Pr4Zn3Si5 in P-6m2 by r2SCAN meta-GGA -> bulk modulus B 89 GPa
ordered Ba0.5Sr0.5F2 in P4/nmm, tetragonal, superlattice, 2/2 stacking by DFT (PBEsol) -> bulk modulus B 67 GPa
Fe2(PO4)3 in R-3c by r²SCAN+U -> bulk modulus B 86 GPa
CuGePSe in Pca21, orthorhombic by r2SCAN meta-GGA -> bulk modulus B 77 GPa
MgAg2SiS4 in I-42m, tetragonal by r2SCAN meta-GGA -> bulk modulus B 64 GPa
Pd2Sr3Ge4 in C2/m, monoclinic by r2SCAN meta-GGA -> bulk modulus B 62 GPa
calcite-type magnesium carbonate by r2SCAN meta-GGA -> bulk modulus B 117 GPa [measured: bulk modulus 114.7 GPa (Brillouin scattering)]
CrP2S7 in C2, monoclinic by r²SCAN+rVV10 -> bulk modulus B 21 GPa
Ta4BaO6 in P4/mmm, tetragonal by r2SCAN meta-GGA -> bulk modulus B 220 GPa
TcGe in Pnma, orthorhombic by r2SCAN meta-GGA -> bulk modulus B 205 GPa
SnRhMnO6 in P42nm, tetragonal by r²SCAN+U -> bulk modulus B 230 GPa
Pd2Sr3Si4 in C2/m, monoclinic by r2SCAN meta-GGA -> bulk modulus B 71 GPa